{"compound": "Mn2MoO6", "space_group": "P-1, No. 2", "method": "HSE06", "theoretical VBM–CBM gap [eV]": 2.88}
{"compound": "In2(TeO3)3", "space_group": "Pnma", "method": "r2SCAN", "theoretical VBM–CBM gap [eV]": 3.57}
{"compound": "ScCo2Sn", "space_group": "Pm-3m, No. 221", "method": "HSE06", "theoretical VBM–CBM gap [eV]": 0.00}
{"compound": "Gd2Rh5B4", "space_group": "Fmmm, No. 69", "method": "r2SCAN", "theoretical VBM–CBM gap [eV]": 0.00}
{"compound": "CaHf(BO3)2", "space_group": "R-3, No. 148", "method": "PBE0", "theoretical VBM–CBM gap [eV]": 7.75}
{"compound": "AgAl2Te3I", "space_group": "Cm", "method": "HSE06", "theoretical VBM–CBM gap [eV]": 2.05}
{"compound": "LaHfPd2", "space_group": "P4/mmm", "method": "r2SCAN", "theoretical VBM–CBM gap [eV]": 0.00}
{"compound": "BaSeS3", "space_group": "Pnma, No. 62", "method": "HSE06", "theoretical VBM–CBM gap [eV]": 2.30}
{"compound": "strontia", "space_group": "P63/mmc, No. 194", "system": "+2% biaxial strain in the (11-20) plane, other dimensions held", "method": "LDA", "theoretical VBM–CBM gap [eV]": 2.99, "experimental value": "unstrained SrO (Fm-3m): band gap = 5.7 eV"}
{"compound": "Rb2CeSb2O6", "space_group": "C2/m, No. 12", "method": "HSE06", "theoretical VBM–CBM gap [eV]": 3.29}
{"compound": "YAgCdCl6", "space_group": "P-31c, No. 163", "method": "HSE06", "theoretical VBM–CBM gap [eV]": 4.29}
{"compound": "RhPI2", "space_group": "P3m1, No. 156", "method": "HSE06+D3(BJ)", "theoretical VBM–CBM gap [eV]": 0.32}
{"compound": "BiSeI", "space_group": "P63mc", "method": "DD-r2SCANH", "theoretical VBM–CBM gap [eV]": 2.20, "experimental value": "BiSeI (Pnma): band gap = 1.31 eV (single crystal, optical measurement)"}
{"compound": "ScRu3C", "space_group": "Pm-3m", "method": "r2SCAN", "theoretical VBM–CBM gap [eV]": 0.00}
{"compound": "Sr3Si4", "space_group": "P42/mnm, No. 136", "method": "HSE06", "theoretical VBM–CBM gap [eV]": 0.37}
{"compound": "Li3Ca2PaS6", "space_group": "C2/m", "method": "HSE06", "theoretical VBM–CBM gap [eV]": 3.38}
{"compound": "calcium nitride hydride", "space_group": "Fd-3m, No. 227", "method": "GW (G₀W₀@r2SCAN)", "theoretical VBM–CBM gap [eV]": 2.88}
{"compound": "Cu3SbS4", "space_group": "P-43m", "system": "+1.2% uniaxial strain along [111]", "method": "LDA", "theoretical VBM–CBM gap [eV]": 0.00, "experimental value": "unstrained Cu3SbS4 (famatinite, I-42m): band gap = 0.74 eV (298 K)"}
{"compound": "NbGe2", "space_group": "Cmcm", "method": "r2SCAN", "theoretical VBM–CBM gap [eV]": 0.00, "experimental value": "NbGe2 (P6222): band gap = 0 eV (a metal, no gap)"}
{"compound": "MgCd3Hg2Se2Te4", "space_group": "P1, No. 1", "method": "GW (G₀W₀@HSE06)", "theoretical VBM–CBM gap [eV]": 1.27}
{"compound": "Sr2ZnNAs", "space_group": "P21/m, No. 11", "system": "on the lattice of Ba2ZnNAs", "method": "DD-RSH-CAM", "theoretical VBM–CBM gap [eV]": 1.15}
{"compound": "strontium cyanate", "space_group": "R3c, No. 161", "method": "HSE06", "theoretical VBM–CBM gap [eV]": 5.56}
{"compound": "Cd3S2Se", "space_group": "Imm2, No. 44", "method": "HISS", "theoretical VBM–CBM gap [eV]": 2.27}
{"compound": "La4CuAl3O12", "space_group": "Im-3m", "method": "HSE06", "theoretical VBM–CBM gap [eV]": 2.74}
{"compound": "SrIn2As2", "space_group": "P2/m, No. 10", "method": "HSE06", "theoretical VBM–CBM gap [eV]": 0.88}
{"compound": "calcium ferrite-type strontium indate", "method": "r2SCAN+D3", "theoretical VBM–CBM gap [eV]": 2.65, "experimental value": "band gap = 3.8 eV (orthorhombic, powder, UV-vis diffuse reflectance)"}
{"compound": "Li2CuPa2S6", "space_group": "C2/m, No. 12", "method": "HSE06", "theoretical VBM–CBM gap [eV]": 1.30}
{"compound": "ReAlGe", "space_group": "I4mm", "method": "r2SCAN+rVV10", "theoretical VBM–CBM gap [eV]": 0.24}
{"compound": "Ni4Al", "space_group": "I4/m, No. 87", "method": "r2SCAN", "theoretical VBM–CBM gap [eV]": 0.00}
{"compound": "FeGa3N4", "space_group": "Pmm2, No. 25", "method": "HSE06", "theoretical VBM–CBM gap [eV]": 3.28}
{"compound": "Hf3S2Se2Te2", "space_group": "P3m1, No. 156", "method": "r2SCAN+rVV10", "theoretical VBM–CBM gap [eV]": 0.00}
{"compound": "AgHg2InTe4", "space_group": "P-42m, No. 111", "method": "HSEsol", "theoretical VBM–CBM gap [eV]": 0.34}